First-principles data

r2SCAN meta-GGA predicts that SrUON₂ (No. 123) has a magnetization M of 0.0 Bohr magnetons per atom.

DFT (PBE) predicts that TbRu₂Ge₂ (No. 139) (remark: 4f moments left out) has a magnetization M of 0.0 Bohr magnetons per atom.

SevenNet-l3i5 (machine-learned potential) gives Tc (Fm-3m) a mean atomic volume of 15 Å3/atom. As measured, Tc (P63/mmc) has a volume of 14.30 Å³/atom (diffraction).

r2SCAN meta-GGA predicts that Li₂SrTiO₄ (No. 121) has a crystal density of 3.68 g/cm3 and an energy above the lowest-energy combination of other phases of -10 meV atom⁻¹.

HSE06 hybrid DFT gives Li₃Ag₉Au₄Te₈ (No. 5) a calculated minimum direct band gap of 0.67 eV and a calculated electronic band gap Eg with SOC included of 0.59 eV.

r2SCAN meta-GGA predicts that CoRu₂Be₃ (No. 194) has a modulus of rigidity of 139 GPa and a modulus of elasticity of 348 GPa.

r²SCAN+rVV10 predicts that BiPtNbO5 (Pm) has a magnetization M of 0.0 Bohr magnetons per atom.

r2SCAN meta-GGA gives Li2PdPt (R3m) a crystal density of 9.60 g/cm3, an energy above the lowest-energy combination of other phases of 4 meV atom⁻¹, an E_coh per atom of 3.76 eV per atom and an electronic density of states at the Fermi level N(EF) of 0.29 per eV per atom.

r2SCAN meta-GGA predicts that IrRhCu₂ (No. 156) has a DOS near EF (about ±0.2 eV) of 0.897 states/eV per atom, an average Fermi velocity of 3.840 10⁵ m/s, a Voigt–Reuss–Hill shear modulus of 99.98 GPa, a Hill-averaged Young's modulus of 262.0 GPa, an elastic stiffness coefficient c11 of 415.8 GPa and an elastic stiffness coefficient c12 of 173.8 GPa.

PBE0 gives lead hexafluorozirconate (No. 67) a ΔEf of -3.4 eV per atom.

DFT (PBE) predicts that K2NiF4 (I4/mmm) has a ΔEf of -2.4 eV per atom.

PET-OMAD-S (machine-learned potential) predicts that Sc₃BSn (No. 221) has a speed of sound (longitudinal, polycrystalline) of 6.238 km s⁻¹, a polycrystalline transverse sound velocity of 3.898 km s⁻¹ and a Debye temperature ΘD from the average sound velocity of 475.1 K.

PBEsol+U gives Li₅V₃O₈ (No. 15) a static k value of 28.

r2SCAN meta-GGA predicts that Zr₉Ga₇ (No. 149) has a ΔEf of -0.5 eV per atom.

DFT (PBEsol) predicts that ordered Ga₀.₅Al₀.₅Sb (No. 115) (+1.2% biaxial strain parallel to (001)) (remark: doubtful) has an electron band mass of 0.11 m_e.

r²SCAN+U+rVV10 gives vanadium dioxyfluoride (No. 9) a crystal density of 3.66 g/cm3 and an energy above the lowest-energy combination of other phases of 52 meV atom⁻¹.